Calculated properties

Compound & Space group & Case & Theory & Remark & Result & measured \\
\hline
V$_2$NiRh & Cmcm, #63 & - & SG4 & - & density of electronic states g(E) within roughly 0.4 eV on either side of the Fermi level 1.124 states/eV per atom & - \\
La$_6$CuAuAl$_6$Si$_4$ & P$\bar{6}$2m, #189 & biaxially strained by +4.5% in the (0001) plane, cell otherwise fixed & DFT-r2SCAN & - & density of electronic states g(E) within roughly 0.4 eV on either side of the Fermi level 0.457 states/eV per atom; E$_{strained}$ − E$_{unstrained}$ 38.94 meV per atom; average in-plane stress (tensile positive) 5.480 GPa & - \\
V$_2$TiReS$_8$ & Pmm2, #25 & - & r²SCAN+D3(BJ) & - & density of electronic states g(E) within roughly 0.4 eV on either side of the Fermi level 0.198 states/eV per atom; spin polarization near the Fermi level 50.78 %; highest spin magnetic moment among all atomic sites 0.900 μ_B & - \\
Si$_5$C & Cmc2$_1$, #36 & substitutional Ge impurity at the C site, sublattice concentration 1/6 & OFR2 & - & density of electronic states g(E) within roughly 0.4 eV on either side of the Fermi level 0.059 states/eV per atom & - \\
La$_2$Ir$_2$RuNi & C2/m, #12 & - & DFT-PBEsol & doubtful: the average over energy may be far from the value at the Fermi level itself, and can even change the other way & density of electronic states g(E) within roughly 0.4 eV on either side of the Fermi level 0.832 states/eV per atom & - \\
ordered Ta$_{0.5}$Nb$_{0.5}$Mo & P4/mmm, #123 & substitutional W impurity at the Mo site, 6.25% W doping & vdW-DF3-opt1 & - & density of electronic states g(E) within roughly 0.4 eV on either side of the Fermi level 0.680 states/eV per atom & - \\
Pt$_{16}$ZrBi & C2/m, #12 & - & DFT (LDA) & - & density of electronic states g(E) within roughly 0.4 eV on either side of the Fermi level 0.922 states/eV per atom & - \\
TiNiSi-type MnCoSi & - & biaxially strained by +3% in the (001) plane, cell otherwise fixed & optB88-vdW & - & density of electronic states g(E) within roughly 0.4 eV on either side of the Fermi level 0.657 states/eV per atom; spin polarization near the Fermi level -26.05 %; highest spin magnetic moment among all atomic sites 3.026 μ_B & unstrained MnCoSi (Pnma): ordered moment = 2.6 μB (for Mn, 4.2 K, neutron diffraction) \\